First-principles data

FeNa2GeCl6 (space group P1) / r2SCAN+U / energy above the convex hull: 50 meV/atom / mass per unit volume: 2.71 g/cm³
polar orthorhombic hafnium oxide (space group Pca21), defect pair of a Ta atom occupying a Hf lattice site and a Mg atom occupying a Hf lattice site / HSE06 (remark: some electrons of Mg_Hf–Ta_Hf(-5) may be the host's own; Mg_Hf–Ta_Hf(-5) may not be converged) / defect magnetic moment μ in the q = -5 state: 0 μB
Al2SeSCl2 (space group Pm) / r2SCAN+D3(BJ) / GH: 14.96 GPa / polycrystalline Young's modulus (Hill): 37.80 GPa / ΔE_mix vs. P3m1 AlSCl and P3m1 AlSeCl: 2.907 meV/atom / ν (Hill average): 0.263
YFe3Si2 (space group P6/mmm), (20-21) surface / r²SCAN / surface energy per unit area: 1.9 J/m²
IrCoTe4 (space group P2/m) / r2SCAN+rVV10 / compression modulus: 57 GPa
Zn2Cu2La2CaSi4 (space group Immm) / r²SCAN / zz component of the Zn electric-field-gradient tensor in its principal axis system: -3.14 ×10²¹ V/m² / zinc electric field gradient (EFG) asymmetry parameter: 0.29 / magnitude of CQ(Zn): 9.26 MHz / maximum zinc nuclear quadrupole resonance (NQR) frequency: 2.73 MHz
Li2Zr2Pt2GaAl (space group P-4m2) / r²SCAN / energy above the convex hull: 0.0 meV/atom / cohesive energy Ec: 4.99 eV/atom / mass per unit volume: 8.98 g/cm³ / ΔEf with SOC: -0.944 eV/atom
magnesium indium sulfide (MgIn2S4) (space group R-3m) / vdW-DF3-opt2 / mean atomic volume: 24 Å3/atom; vs measured: MgIn2S4 (Fd-3m): volume 21.80 Å³/atom (diffraction)
Hf5Si3 (space group P63/mcm) / PBEsol / mean atomic volume: 18 Å3/atom
ScGaO3 (space group C2/c) / r²SCAN / a-axis CTE at 300 K: 4.5 ppm/°C / linear thermal expansion coefficient αb at 300 K: 5.3 ppm/°C / c-axis CTE at 300 K: 3.4 ppm/°C
HfSiO4, Cu migration by the interstitial mechanism, zircon-type, charge +2, unpaired electrons: 1 / HSE06 (remark: this method missed its lab check) / Em along [0 0 1]: 0.33 eV
HfAu2Te3 (space group C2/m), conduction electrons / HSE06 + SOC / maximum S²σ/τ at 300 K: 21 ×10¹⁰ W/(m K² s) / maximum S²σ/τ at 600 K: 44 ×10¹⁰ W/(m K² s) / maximum S²σ/τ at 900 K: 57 ×10¹⁰ W/(m K² s)
AmAgBr6 (space group C2/m) / r2SCAN+rVV10 / magnetization M: 0.0 μ_B/atom
SnFe4Ti (space group F-43m) / r²SCAN / unscreened Drude plasma energy: 2.15 eV / lowest plasmon frequency: 15.64 eV / plasmonic quality factor −ε1/ε2 at 633 nm: 0.09 / solar energy absorption of an opaque layer: 41 % / visible light transmittance of a 10 nm film: 20 % / average interband ε₂ between 800 and 2500 nm: 45
Cd6Se2TeS3 (space group P1) / Stillinger-Weber (force field) / compression modulus: 55 GPa
Ga2AgZr (space group P4/mmm), +3% biaxial strain in the (001) plane, other dimensions held / PET-OMAD-S (machine-learned potential) / lowest zone-centre optic mode frequency (negative when imaginary): 81.59 cm-1
MnCuYTe3 (space group Cmcm) / HSE06 / calculated Eg (monolayer): 0.85 eV
ZrAgNaS3 (space group P21/m) / r2SCAN shifted to the HSE06 gap / refractive index at 589 nm at 38° to the c axis: 2.51 / nb(589 nm): 2.86 / 589 nm refractive index along an indicatrix axis inclined at 52° to a: 2.87
C20H30MnN16O4S2 (space group P-1) / r2SCAN+rVV10 / zz component of the Mn electric-field-gradient tensor in its principal axis system: -1.41 ×10²¹ V/m² / manganese electric field gradient (EFG) asymmetry parameter: 0.15 / magnitude of CQ(Mn): 11.2 MHz / maximum manganese nuclear quadrupole resonance (NQR) frequency: 3.35 MHz / zz component of the S electric-field-gradient tensor in its principal axis system: 20.8 ×10²¹ V/m² / sulfur electric field gradient (EFG) asymmetry parameter: 0.04
PuPb2TlCl8 (space group Pmmm) / r2SCAN+rVV10 / hole effective mass along a: 3.3 mₑ
TaRu3 (space group P-6m2) / r²SCAN / compression modulus: 284 GPa
TaMnO4 (space group P-1) / r2SCAN+U / elastic shear modulus: 81 GPa / E: 211 GPa
Bi5Pd3Ca2 (space group Cmc21) / r2SCAN+rVV10 / Drude plasma frequency: 2.22 eV / vF,rms: 3.67 ×10⁵ m/s / ρλ: 40.7 ×10⁻¹⁶ Ω m² / ωp,min: 1.67 eV / largest intraband plasma frequency: 2.49 eV / ρλ along the most favorable axis: 33.3 ×10⁻¹⁶ Ω m²
CoWGe (space group P31m), Sb atom occupying a Ge lattice site (9-fold site), 1 in 9 / v2-sregTM / N(E) within ~0.4 eV of EF: 0.833 states/eV per atom / spin polarisation in the vicinity of the Fermi level: -23.22 % / total magnetic moment per cell: 10.21 μB / max. atomic spin moment ms: 0.928 μB
C16H24Cl4CuN2 (space group C2) / r2SCAN+rVV10 / elastic shear modulus: 4.5 GPa / E: 11.8 GPa / Poisson's ratio ν: 0.32 / mass per unit volume: 1.52 g/cm³ / bulk modulus B: 10.4 GPa / Ranganathan–Ostoja-Starzewski anisotropy index: 1.4
Y2Mo1.25Ti0.75O7 (space group I41/a), random alloy / r2SCAN+U / mixing enthalpy: 5.8 meV/atom / alloy interaction parameter: 0.136 eV per shared site / net spin magnetic moment per atom: 0.23 μ_B/atom / mass per unit volume: 5.54 g/cm³ / deviation from Vegard's law, (V − V_Vegard)/V_Vegard: 0.1 %
Fe3OF5 (space group Cmmm) / r2SCAN+U / energy above the convex hull: 26 meV/atom / mass per unit volume: 4.35 g/cm³
In2CdGeAs4 (space group I-42m), As vacancy, in the growth that favours it most / r2SCAN+rVV10 with HSE06 band edges / formation energy with the Fermi level at midgap: 1.98 eV
IrTa3Hf2 (space group P63/mmc) / r²SCAN / total DOS at the Fermi energy calculated with SOC: 0.56 per eV per atom / atomisation energy per atom including spin-orbit effects: 7.26 eV/atom
PaCe2O6 (space group Immm) / r²SCAN / total DOS at the Fermi energy calculated with SOC: 0.77 per eV per atom
Al/Si junction, Al(001) on Si(001), with substitutional B on the Si site at the interface, 1.69×10¹⁴ per cm² / r²SCAN (remark: the contact is strongly strained; a lone dopant may differ; an idealized interface; this method failed its lab check) / total energy with the impurity replacing Al in the interior of Al minus that with it at the main interface site: 1.09 eV
InAg4Sb (space group F-43m) / r²SCAN / absorptive part of the interband relative permittivity at 0.5 eV: 135 / absorptive part of the interband relative permittivity at 0.75 eV: 73 / absorptive part of the interband relative permittivity at 1 eV: 34 / absorptive part of the interband relative permittivity at 1.25 eV: 22 / absorptive part of the interband relative permittivity at 1.5 eV: 19 / absorptive part of the interband relative permittivity at 2 eV: 22